First-principles data

## rhombohedral BaVF6 (R-3m, no. 166), (11-20) slab, 11.1 Å thick film
r2SCAN results
net magnetic moment: 0.12 μB per atom

## orthorhombic KCe2S6 (Immm, no. 71)
r2SCAN+rVV10 results
spin polarisation of current: 100 %

## BaBiAs2 (C2/m)
r2SCAN+rVV10 results
absorption of a small sphere in water (400 to 700 nm): 12 μm²/μm³
absorption of a small sphere in water (700 to 1350 nm): 3.1 μm²/μm³

## R-3m PtCoO2(0001) on Fd-3m Bi2Ru2O7(111)
r2SCAN+rVV10 results
work of separation: 3.89 J/m²
shortest distance across: 1.98 Å

## Th2Fe17 (R-3m)
r2SCAN results
volume: 14.1 Å³ per atom
lab value: volume = 13.95 Å³/atom (diffraction)

## VRh2Ir (Ama2)
r2SCAN results
reflectance (450 nm): 72 %
reflectance (550 nm): 72 %
reflectance (633 nm): 69 %
reflectance (650 nm): 68 %

## orthorhombic Ba2Si5N8 (Pmn21, no. 31), silicon-site vacancy, Wyckoff 2a (0, 0.6, 0.47), at the chemical potential limit that most favors the defect
r2SCAN with HSE06 band edges results
remark: further charges may be stable
formation energy with Fermi level in mid gap: 6.66 eV

## zinc-blende HgSe, p-type carriers
r2SCAN + SOC results
remark: The undoped crystal's own electrons and holes change the coefficient by 10 μV/K or more up to 10¹⁹ per cm³ at 300 K, up to 10²⁰ at 600 K and up to 10²⁰ at 900 K, and the second set's often at heavier doping and lower temperature too. Those values, of which some even have their sign reversed, hang on the overlap, and on giving electrons and holes the same relaxation time. r2SCAN can close a real gap. HSE06 gives these bands no gap
Seebeck coefficient at 300 K (doping 1e+18 per cm³): -37 μV/K
Seebeck coefficient at 300 K (doping 1e+19 per cm³): 83 μV/K
Seebeck coefficient at 300 K (doping 1e+20 per cm³): 117 μV/K
Seebeck coefficient at 300 K (doping 1e+21 per cm³): 48 μV/K